orthorhombic NbV3S8 in #44 by rVV10 -> DOS within ~0.4 eV of E_F 0.489 states/eV per atom, degree of spin polarisation around E_F -31.77 %, highest spin magnetic moment among all atomic sites 0.923 Bohr magnetons, ΔH_mix relative to NbS2 (P63/mmc) and VS2 (P63/mmc) 10.60 meV/atom
orthorhombic Cu4SnS4 in #62 by r2SCAN meta-GGA -> volume 18.3 Å^3/atom [experimental value: Cu4SnS4 (P21/c): volume = 18.66 Å³/atom (170 K, diffraction)]
Ca2NiPtO6 in C2/m by HSE06 hybrid DFT -> calculated bandgap energy 0.00 eV
tetragonal MgHgZn2S4 in #121, point defect Fe_Mg by HSE06 hybrid DFT -> (1+/0) donor level above the valence band 0.79 eV, donor ionization energy (1+/0) 1.89 eV
MgCdZn2S4 in Cm by GGA-PBEsol -> electron effective mass m* 0.17 m0
tetragonal Sr2PdPt4Ga3 in #115 by r2SCAN meta-GGA -> reflectivity at 450 nm 49 %, reflectivity at 550 nm 51 %, reflectivity at 633 nm 57 %, reflectivity at 650 nm 58 %
La2Ni3AuGe4 in P-4m2 by r2SCAN meta-GGA -> average Bader volume per La atom 20.7 Å³, average Bader volume per Ni atom 14.7 Å³, average Bader volume per Au atom 21.9 Å³, average Bader volume per Ge atom 17.9 Å³
cubic In3AlSb4 in #215, point defect H_i by r2SCAN+rVV10 with HSE06 band edges -> (1+/1−) transition level above the valence band 0.41 eV, (1+/1−) transition level below the conduction band 0.43 eV
monoclinic La6RhAu2 in #14 by r2SCAN meta-GGA -> intraband plasma frequency 1.64 eV, Fermi-surface rms average of v_F 1.82 ×10⁵ m/s, product of electrical resistivity ρ and carrier mean free path λ 36.5 ×10⁻¹⁶ Ω m², smallest intraband plasma frequency 1.59 eV, largest principal value of ω_p 1.71 eV, best-axis ρλ 34.7 ×10⁻¹⁶ Ω m²
monoclinic C14H4O6 in #14 by r2SCAN+rVV10 shifted to the HSE06 gap -> long-wavelength refractive index 2.02, optical permittivity ε_opt 4.07, refractive index at a wavelength of 589 nm 2.26, Δn(λ → ∞) 0.332, birefringence at a wavelength of 589 nm 0.288, absorption threshold for vertical transitions at α = 1 μm⁻¹ 2.50 eV
MgCd2PuO6 in R3 by r2SCAN+U -> average QTAIM charge of Mg 1.77 e, average QTAIM charge of Cd 1.32 e, average QTAIM charge of Pu 2.66 e, average QTAIM charge of O -1.18 e
gamma-In2Se3 by r2SCAN with spin–orbit coupling -> intrinsic carrier concentration n_i at T = 900 K 4.8e+15 cm⁻³
rhombohedral Y3HfFe8 in #160 by r2SCAN meta-GGA -> DOS at E_F with SOC 0.58 per eV per atom, cohesive energy E_c including the spin-orbit interaction 4.61 eV per atom
monoclinic K3PuZr2Te6 in #12 by r2SCAN+rVV10 -> formation enthalpy -1.26 eV per atom
tetragonal GaAl4P5 in #119 by MACE-MPA-0 (machine-learned potential) -> elastic tensor component C44 60.43 GPa, Poisson's ratio from the Hill-averaged bulk and shear moduli 0.296, calculated Vickers hardness (empirical relation) 6.596 GPa, longitudinal sound speed in the polycrystalline material 7.525 km/s, speed of sound (shear waves, polycrystal) 4.050 km/s, Debye temperature Θ_D from the average sound velocity 490.0 K
amorphous C-B-Si (35 at.% B and 21 at.% Si, balance C, 2.629 g/cm3) by r2SCAN with HSE06's shift (remark: a learned potential made the glass; this method failed a lab check: refractive index) -> refractive index (633 nm) 2.982
β-Cu2HgI4 by r2SCAN+rVV10 -> formation enthalpy -0.25 eV per atom
Y3BiN2 in I4/mmm by r2SCAN meta-GGA -> ρ 6.78 g/cc, energy relative to competing phases 108 meV/atom, cohesive energy of the solid 5.61 eV per atom, DOS(E_F) 0.05 per eV per atom
orthorhombic HfNbCr in #74 by r2SCAN meta-GGA -> density of electronic states at ε_F 0.84 per eV per atom
tetragonal Zn2SnPbSb4 in #82, under 3 GPa by PET-OMat-S (machine-learned potential) -> lowest optical phonon frequency at Γ (imaginary shown as negative) 32.48 cm^-1
tetragonal IrRh3 in #139 by PBEsol+DMFT -> maximum long-time d-shell magnetic moment in the paramagnetic phase 0.113 Bohr magnetons, maximum instantaneous local moment of a d shell 1.311 Bohr magnetons, quasi-particle mass in units of the bare band mass 1.160
Mo3AlC3 in Pm-3m by r2SCAN meta-GGA -> ρ 7.56 g/cc, cohesive energy of the solid 6.06 eV per atom, DOS(E_F) 0.437 per eV per atom
orthorhombic SrNb2F11 in #72 by HSE06 hybrid DFT -> calculated band gap in one spin channel 7.11 eV
hexagonal Zr5Sn3S in #193, (11-22) face, Sn termination above 2 Zr by r2SCAN meta-GGA -> E_surf 1.43 J/m²